Calculated properties

rhodium zinc hydride RhZnH (P4/mmm, no. 123) / r2SCAN / V/N: 10 A^3/atom
stannous fluoride (SnF₂) (I4mm, no. 107) / r2SCAN / V/N: 19 A^3/atom [expt.: SnF2 (P212121): volume 18.11 Å³/atom (diffraction)]
neodymium manganese germanide NdMnGe (Pnma, no. 62) / r2SCAN / V/N: 22 A^3/atom
intermetallic ZrBeZn (P6₃mc, no. 186) / r2SCAN / V/N: 15 A^3/atom
lithium cerium ruthenium silicide Li₃Ce₃RuSi₂ (Amm2, no. 38) / r2SCAN / V/N: 22 A^3/atom
sodium calcium phosphide NaCaP (Pnma, no. 62) / PBEsol / V/N: 22 A^3/atom
intermetallic Ti₃Ta₃Ru₄Cu₂ (P3̄m1, no. 164), -2.4% biaxial strain parallel to (0001) / r2SCAN / V/N: 15 A^3/atom
KAlCr2O8 (C2/m) / r2SCAN / V/N: 14 A^3/atom
strontianite (SrCO3) (Pnma) / PBE / V/N: 13 A^3/atom [expt.: volume 12.76 Å³/atom (diffraction)]
niobium technetium silicide Nb₄Tc₃Si (P4mm, no. 99) / r2SCAN / V/N: 16 A^3/atom
hexagonal close-packed titanium, at p = 1.5 GPa / PBEsol / V/N: 17 A^3/atom [expt.: Ti (P63/mmc) at ambient pressure: volume 17.66 Å³/atom (diffraction)]
MgNi3InSe2 (R-3m) / r2SCAN / V/N: 17 A^3/atom
potassium mercury fluoride K₂HgF₆ (Fm3̄m, no. 225) / r2SCAN / V/N: 17 A^3/atom
LiO₃Br (R3m, no. 160) / PBE / V/N: 17 A^3/atom
rock-salt titanium nitride (Fm3̄m, no. 225), -0.5% biaxial strain parallel to (110) / GFN1-xTB (tight binding) / V/N: 9 A^3/atom [expt.: unstrained TiN (Fm-3m): volume 9.49 Å³/atom (diffraction)]
intermetallic BaLa₃PbBi (P4/nmm, no. 129) / PBE / V/N: 38 A^3/atom
barium osmium silicide BaOs₂Si₂ (I4/mmm, no. 139) / PBE / V/N: 21 A^3/atom
GdNiGeH₂ (P6₃/mmc, no. 194) / r2SCAN / V/N: 12 A^3/atom
cadmium tin antimonide CdSnSb₂ (P3m1, no. 156), +3% strain applied along the [0001] axis / vdW-DF-C09 / V/N: 36 A^3/atom
zinc-blende ZnSe, at p = 1.5 GPa / AM05 / V/N: 22 A^3/atom [expt.: ZnSe (F-43m) at ambient pressure: volume 22.55 Å³/atom (diffraction)]
cesium thallium oxide CsTlO₂ (R3̄m, no. 166) / r2SCAN+rVV10 / V/N: 18 A^3/atom
intermetallic Zr₂Nb₅Zn (R3̄m, no. 166) / r2SCAN / V/N: 19 A^3/atom
CsBiTi2O6 (P4/mmm) / r2SCAN+rVV10 / V/N: 16 A^3/atom
intermetallic TaMo (P4/nmm, no. 129) / PBE / V/N: 17 A^3/atom